DFT results

- W3MoS3Se5 in P3m1, at 3 GPa: LDA volume per atom 17.7 A^3/atom
- Rb<sub>2</sub>CaSe<sub>2</sub>O<sub>8</sub> in R-3m, -0.75% equibiaxial strain in (0001): vdW-DF-C09 electron effective mass 0.49 m_0
- Ca<sub>2</sub>Au<sub>3</sub>Al<sub>4</sub>Si in P-4m2: r2SCAN g(E<sub>F</sub>) 0.40 per eV per atom
- Ba2IrSi in R3m: r2SCAN+rVV10 imaginary part of the dielectric constant due to interband transitions at 0.5 eV 39, imaginary part of the dielectric constant due to interband transitions at 0.75 eV 24, imaginary part of the dielectric constant due to interband transitions at 1 eV 25, imaginary part of the dielectric constant due to interband transitions at 1.25 eV 20, imaginary part of the dielectric constant due to interband transitions at 1.5 eV 12, imaginary part of the dielectric constant due to interband transitions at 2 eV 11
- HfNBr in Pmmn, holes: HSE06 + spin-orbit coupling (S²σ/τ)_max at T = 300 K 6.6 ×10¹⁰ W/(m K² s), (S²σ/τ)_max at T = 600 K 13 ×10¹⁰ W/(m K² s), (S²σ/τ)_max at T = 900 K 18 ×10¹⁰ W/(m K² s)
- LiFe<sub>3</sub>Cl<sub>9</sub> in Cc: r2SCAN+U+rVV10 principal component of the electric field gradient at the lithium site -0.061 ×10²¹ V/m², asymmetry parameter of the electric field gradient at Li 0.60, magnitude of the Li quadrupole coupling constant 0.059 MHz, highest nuclear quadrupole resonance frequency of lithium 0.031 MHz
- Fe<sub>2</sub>RuSi in P4mm: r2SCAN magnetic moment 0.00 μ_B/atom; vs measured: Fe2RuSi (Fm-3m): saturation moment per atom = 1.218 μB (saturation magnetization at 5 K)
- IrCuAl<sub>2</sub> in P6<sub>3</sub>mc: LDA (VWN) calculated band gap 0.00 eV
- ordered ZnSe<sub>0.5</sub>S<sub>0.5</sub> in P-4m2, antisite S on the Zn sublattice: r2SCAN with HSE06 band edges number of unpaired electrons per defect of charge +2 0.00, number of unpaired electrons per defect of charge +1 1, number of unpaired electrons per defect of charge 0 0.00, number of unpaired electrons per defect of charge -1 1, number of unpaired electrons per defect of charge -2 0.00
- Zn<sub>8</sub>Al<sub>8</sub>BiAs<sub>7</sub>S<sub>8</sub> in Cm: r2SCANh calculated band gap including spin-orbit coupling 1.22 eV, density 4.13 g/cm³, decomposition energy (negative if stable) 30 meV per atom
- Pm-3m CsPbCl<sub>3</sub>(100) on an I-4 ZnGa<sub>2</sub>Se<sub>4</sub>(100) substrate: r2SCAN+rVV10 with HSE06 band edges VBM of CsPbCl<sub>3</sub> relative to ZnGa<sub>2</sub>Se<sub>4</sub> 1.92 eV, CBM of CsPbCl<sub>3</sub> relative to ZnGa<sub>2</sub>Se<sub>4</sub> 1.04 eV
- Sr<sub>4</sub>Au<sub>7</sub>Sn<sub>9</sub> in P-4m2: r2SCAN Fermi-level DOS projected onto Sr 4d orbitals (per eV per Sr atom) 0.29, Fermi-level DOS projected onto Au 5d orbitals (per eV per Au atom) 0.094, Fermi-level DOS projected onto Sn 5s orbitals (per eV per Sn atom) 0.067, Fermi-level DOS projected onto Sn 5p orbitals (per eV per Sn atom) 0.39
- K<sub>2</sub>HgPo in Fm-3m: r2SCAN+rVV10 formation energy relative to the convex hull 0.0 meV per atom, crystal binding energy relative to isolated atoms 2.07 eV atom⁻¹, density 5.62 g/cm³, formation energy with SOC -0.758 eV atom⁻¹
- ZrNiPt<sub>2</sub> in I4/mmm: r2SCAN principal component of the electric field gradient at the zirconium site -5.60 ×10²¹ V/m², asymmetry parameter of the electric field gradient at Zr 0.00, magnitude of the Zr quadrupole coupling constant 23.8 MHz, highest nuclear quadrupole resonance frequency of zirconium 7.15 MHz, principal component of the electric field gradient at the nickel site -6.23 ×10²¹ V/m², asymmetry parameter of the electric field gradient at Ni 0.00
- TiRuO<sub>4</sub> in P2<sub>1</sub>/c: r2SCAN+U E<sub>f</sub> -2.16 eV atom⁻¹
- LaGdN2 in R-3m: r2SCAN shifted to the HSE06 gap refractive index in the long-wavelength limit 3.25, high-frequency dielectric constant ε<sub>∞</sub> 10.5, 589 nm refractive index 2.64, long-wavelength Δn 0.033, birefringence Δn at 589 nm 0.178, direct optical absorption onset E<sub>onset</sub> at 1 μm⁻¹ 0.93 eV